Calculated properties

Task: estimate the HSE06+BSE result for rhombohedral lithium hafnium chloride [R-3].
Answer: Eb (lowest direct exciton) 1.987 eV, first bright exciton energy EX 3.937 eV and RI at 589 nm (incl. excitons) 1.901

Measurements on MgP2O6 (amorphous) find a refractive index of 1.4974 (at 546.1 nm).
Task: estimate the HSE06+BSE result for monoclinic magnesium metaphosphate [C2/m].
Answer: Eb (lowest direct exciton) 1.111 eV, first bright exciton energy EX 6.263 eV, E_onset (α = 10 μm⁻¹) 6.071 eV, reflectivity at 589 nm 6.652 % and refractive index at 589 nm 1.695

Q: What does HSE06+BSE give for orthorhombic BaBF5 [Pmn21] (+0.5% biaxial strain in the (001) plane)?
A: The Eb (lowest direct exciton) is 2.075 eV, the first bright exciton energy EX is 7.822 eV and the RI at 589 nm (incl. excitons) is 1.512.

Q: What does HSE06+BSE give for trigonal rubidium hexafluorohafnate [P-3m1]?
A: The Eb (lowest direct exciton) is 3.104 eV, the first bright exciton energy EX is 6.850 eV and the RI at 589 nm (incl. excitons) is 1.554.

Task: estimate the HSE06+BSE result for cubic NaSrGeNbO6 [F-43m].
Answer: Eb (lowest direct exciton) 0.956 eV and RI at 589 nm (incl. excitons) 2.151

Task: estimate the HSE06+BSE result for orthorhombic RbScGaF7 [Amm2] (+1.2% uniaxial strain along [001]).
Answer: Eb (lowest direct exciton) 1.493 eV, first bright exciton energy EX 6.047 eV and RI at 589 nm (incl. excitons) 1.594

Task: estimate the HSE06+BSE result for orthorhombic YO2 [Immm] (on the lattice of LaO2).
Answer: Eb (lowest direct exciton) 1.619 eV, first bright exciton energy EX 3.168 eV and RI at 589 nm (incl. excitons) 2.017

Q: What does HSE06+BSE give for orthorhombic CaPbTi2O6 [Pmm2]?
A: The Eb (lowest direct exciton) is 0.490 eV, the first bright exciton energy EX is 4.088 eV and the RI at 589 nm (incl. excitons) is 2.280.

Task: estimate the G0W0+BSE result for rhombohedral NaH3N3C3O3Cl [R3m].
Answer: Eb (lowest direct exciton) 3.568 eV, first bright exciton energy EX 7.437 eV and RI at 589 nm (incl. excitons) 1.551

Task: estimate the G0W0+BSE result for cubic barium aluminum tantalate [Fm-3m] (at 5 GPa).
Answer: Eb (lowest direct exciton) 0.739 eV and RI at 589 nm (incl. excitons) 2.189

Q: What does HSE06+BSE give for triclinic AsCl2Br [P1]?
A: The Eb (lowest direct exciton) is 1.645 eV and the first bright exciton energy EX is 2.503 eV.

Experimentally, GaAl2N3 (alloy, P63mc) has a refractive index of 2.174 (film, in the basal plane, prism coupling at 632.8 nm).
Q: What does HSE06+BSE give for tetragonal GaAl2N3 [I4/mmm] (+1.6% biaxial strain in the (001) plane, other dimensions held)?
A: The Eb (lowest direct exciton) is 0.299 eV, the first bright exciton energy EX is 4.249 eV and the RI at 589 nm (incl. excitons) is 2.410.

Q: What does HSE06+BSE give for CBrN [Pmmn]?
A: The Eb (lowest direct exciton) is 2.486 eV, the first bright exciton energy EX is 4.052 eV and the RI at 589 nm (incl. excitons) is 1.776.

Task: estimate the HSE06+BSE result for tetragonal Ba2MgF6 [I4/mmm] (+0.75% shear strain between [001] and [100]).
Answer: Eb (lowest direct exciton) 1.314 eV and RI at 589 nm (incl. excitons) 1.621

Task: estimate the HSE06+BSE result for Ca2LaNbO6 [R3] (remark: doubtful).
Answer: Eb (lowest direct exciton) 1.127 eV, first bright exciton energy EX 4.579 eV and RI at 589 nm (incl. excitons) 2.144

Task: estimate the HSE06+BSE result for rhombohedral calcium bromide [R-3m] (on the lattice of CaCl2).
Answer: Eb (lowest direct exciton) 0.597 eV, first bright exciton energy EX 5.292 eV and RI at 589 nm (incl. excitons) 2.072

Task: estimate the HSE06+BSE result for KGaF4 [P4/mmm].
Answer: Eb (lowest direct exciton) 1.885 eV, first bright exciton energy EX 6.216 eV and RI at 589 nm (incl. excitons) 1.477

Q: What does HSE06+BSE give for triclinic Pb5GeO8 [P-1]?
A: The Eb (lowest direct exciton) is 0.419 eV and the RI at 589 nm (incl. excitons) is 2.739.

Q: What does HSE06+BSE give for C6H7NO3 [P21/m] (at 6 GPa)?
A: The Eb (lowest direct exciton) is 1.514 eV.

Task: estimate the HSE06+BSE result for Li2SnF6 [P-31m] (on the lattice of Li2PbF6).
Answer: Eb (lowest direct exciton) 2.543 eV, first bright exciton energy EX 5.288 eV and RI at 589 nm (incl. excitons) 1.530

Task: estimate the G0W0+BSE result for rhombohedral MgAl2TiO6 [R3].
Answer: Eb (lowest direct exciton) 1.280 eV, first bright exciton energy EX 5.372 eV and RI at 589 nm (incl. excitons) 1.939

Task: estimate the HSE06+BSE result for monoclinic Tl2AsPF8 [C2].
Answer: Eb (lowest direct exciton) 1.061 eV, first bright exciton energy EX 4.184 eV and RI at 589 nm (incl. excitons) 1.833

Task: estimate the HSE06+BSE result for monoclinic Cs2TiF2Br4 [C2/m].
Answer: Eb (lowest direct exciton) 1.703 eV and first bright exciton energy EX 1.235 eV